DFT results

With HSE06, we obtain for Tl2TiW3O12 [#166] a calculated smallest valence-to-conduction band separation at the same k-point of 3.94 eV, a calculated SOC-corrected band gap of 3.74 eV and a calculated smallest direct gap including spin–orbit coupling (SOC) of 3.86 eV.
Calculations on FeSnF6 [#12] with r²SCAN+U shifted to the HSE06 gap yield a static refractive index n(0) of 1.44, a clamped-ion dielectric permittivity ε(∞) of 2.08, an index of refraction n for 589 nm light of 1.45, a long-wavelength refractive-index anisotropy of 0.006, a birefringence value (Δn) at λ = 589 nm of 0.007 and a photon energy at which the direct absorption coefficient reaches 1 μm⁻¹ of 5.28 eV.
With r²SCAN + spin-orbit coupling, we obtain for electron transport in K2CdP2O7 [#15] a Seebeck coefficient (1e+18 cm⁻³ doping, 900 K) of -553 μV/K, a Seebeck coefficient (1e+19 cm⁻³ doping, 900 K) of -356 μV/K and a Seebeck coefficient (1e+20 cm⁻³ doping, 900 K) of -170 μV/K.
Calculations on Si3C [#44] (biaxially strained by -1.5% in the (001) plane) with WC yield a mean density of states in a window of roughly ±0.2 eV centred on EF of 0.167 states/eV per atom.
With r²SCAN+rVV10, we obtain for C12H12CdN4O5S [#2] a 2p-projected electron count per N site in the occupied bands of 3.7, a band center ε_2p − E_VBM of occupied N states of -4.90 eV, a 1s-projected electron count per H site in the occupied bands of 0.6, a band center ε_1s − E_VBM of occupied H states of -6.71 eV, a 3p-projected electron count per S site in the occupied bands of 3.7 and a band center ε_3p − E_VBM of occupied S states of -3.17 eV.
With r²SCAN+rVV10, we obtain for C16H10BrNO3 [#2] a 2p-projected electron count per C site in the occupied bands of 2.6, a band center ε_2p − E_VBM of occupied C states of -5.18 eV, a 1s-projected electron count per H site in the occupied bands of 0.7, a band center ε_1s − E_VBM of occupied H states of -6.24 eV, a 2p-projected electron count per O site in the occupied bands of 4.4 and a band center ε_2p − E_VBM of occupied O states of -4.04 eV.
With r²SCAN+rVV10, we obtain for Cs2Pb2O3 [#199] (temp. 300 K) a phonon thermal conductivity (κph) of 1.1 W m⁻¹ K⁻¹, a lattice thermal conductivity without isotope scattering of 1.1 W m⁻¹ K⁻¹, a κph with boundary scattering for 100 nm grains of 0.81 W m⁻¹ K⁻¹, a lattice thermal diffusivity of 0.73 mm²/s, a CV of 1.45 MJ/(m³ K) and a heat-capacity-weighted anharmonic phonon linewidth as a percentage of frequency of 5.0.
With r²SCAN+rVV10, we obtain for the In6S7(001)/trigonal GeO2(10-11) interface a shortest nearest-neighbour distance across the interface of 2.09 angstrom.
Calculations on UIrSi3 [#107] with r2SCAN yield a ρλ along the worst axis of 33.5 ×10⁻¹⁶ Ω m².
With HSE06 + spin-orbit coupling, we obtain for the AlxGa1−xAs (x = 0.75)–MgS heterointerface on GaAs(110) (remark: this method failed a lab check: barrier for electrons) a CBO (MgS − Al0.75Ga0.25As) of 0.0958 eV.
With r2SCAN, we obtain for Sr2Pt4Al3Ge [#115] a λ_dip (reflectance) of 690 nm and a reflectance R(λ_dip) of 62 %.
Calculations on Cs2LiSbCl6 [Fm-3m] with HSE06 yield a calculated bandgap of 3.7 eV.
With r2SCAN, we obtain for Zr3Rh2 [#123] a σ_abs/V for a small spherical nanoparticle in water at λ = 400–700 nm of 18 μm²/μm³ and a σ_abs/V for a small spherical nanoparticle in water at λ = 700–1350 nm of 4.4 μm²/μm³.
Calculations on ordered Ge0.4Si0.6 [#8] with r2SCAN yield a lowest zone-center optical phonon frequency (negative if imaginary) of 86.31 1/cm.
Calculations on cyanospinel K2Hg(CN)4 with r²SCANh yield a shear modulus (isotropic average) of 2.86 GPa, an isotropic Young's modulus of 8.12 GPa, an orientation-averaged Poisson's ratio of 0.421, an elastic constant C11 of 22.6 GPa, an elastic constant C12 of 14.5 GPa and an elastic constant C13 of 14.5 GPa.
With r²SCAN with HSE06 band edges, we obtain for the H_{i} defect in hexagonal WSi2 [#180] (at the chemical potential limit most favorable to the defect) a midgap formation energy of 2.83 eV.
With r2SCAN, we obtain for YNiIr [Imma] a B0 of 171 GPa.
With PBEsol, we obtain for Zn3CdIr4Rh4Al4 [#215] a formation energy per atom of -0.6 eV atom⁻¹.
With r²SCAN+U, we obtain for CuAu2F12 [#15] a zz component of the Cu electric-field-gradient tensor in its principal axis system of -28.5 ×10²¹ V/m², a Cu-site field-gradient asymmetry parameter of 0.03, a Cu quadrupolar coupling constant CQ (absolute value) of 152 MHz and a highest Cu NQR frequency of 75.8 MHz.
Calculations on electrons in CuIn3Sb2Te2 [P-4m2] with r²SCAN + spin-orbit coupling (remark: The undoped crystal's own electrons and holes change the coefficient by 10 μV/K or more up to 10¹⁸ per cm³ at 600 K and up to 10¹⁹ at 900 K, and the second set's often at heavier doping and lower temperature too. Those values hang on the gap, and on giving electrons and holes the same relaxation time. r2SCAN usually makes a gap too narrow) yield a Seebeck coefficient (1e+18 cm⁻³ doping, 900 K) of -116 μV/K, a Seebeck coefficient (1e+19 cm⁻³ doping, 900 K) of -157 μV/K and a Seebeck coefficient (1e+20 cm⁻³ doping, 900 K) of -135 μV/K.
Calculations on LaGaOS2 [#57] with r2SCAN yield a calculated bandgap of 2.3 eV. In experiments on it, the band gap is 3.0 eV (diffuse reflectance).
Calculations on TiMoSn [I4/mmm] with r2SCAN yield a ρλ along the worst axis of 627 ×10⁻¹⁶ Ω m².
Calculations on Li2TeO3 [C2/c] with r²SCAN+rVV10 shifted to the HSE06 gap yield a static refractive index n(0) of 1.83, a clamped-ion dielectric permittivity ε(∞) of 3.36, an index of refraction n for 589 nm light of 1.87, a long-wavelength refractive-index anisotropy of 0.144, a birefringence value (Δn) at λ = 589 nm of 0.158 and a νd of 28.
Calculations on Sr5Fe3W2O15 [#87] with HSE06 yield a calculated Eg (one spin channel) of 3.90 eV.
Calculations on a (111)-oriented surface of gamma′-Fe3PtN (terminated by N over Fe3Pt) with r2SCAN yield an E_vac − EF of 5.7 eV.
With r²SCAN+rVV10, we obtain for AgMnTe3 [#148] a net spin moment of 0.5 μB per atom.
Calculations on Lu(OH)2Cl [P21/m] with r²SCAN+rVV10 yield an effective hole mass for density of states calculations of 2.4 m_e, an effective density of states in the valence band at 300 K of 9.2e+19 cm⁻³ and an energy separation between the two highest valence bands of 0.13 eV.
With r²SCAN+rVV10, we obtain for Bi(0001) on WO3(−101) (monoclinic tungsten trioxide structure) (remark: this method failed a lab check: a work of adhesion's change between two substrates) an interface separation energy of 0.410 J m⁻² and an effective work of adhesion min(W_sep, 2γ_metal) of 0.407 J m⁻².
With r²SCAN+U, we obtain for Ba4LaCrTi4O15 [#65] an electron effective mass of 1.70 m_e.
With r2SCAN, we obtain for WSiC2 [#194] a volume of 9 A^3/atom.
With r2SCAN, we obtain for AgMgInF6 [P42nm] (remark: signs depend on the cell's orientation) an ionic Pockels tensor component r51^ion of -0.28 pm/V, an ionic Pockels tensor component r33^ion of 0.00 pm/V and an ionic Pockels tensor component r13^ion of -0.33 pm/V.
Calculations on InAsSe3 [#12] with HSE06 yield a calculated bandgap of 0.9 eV.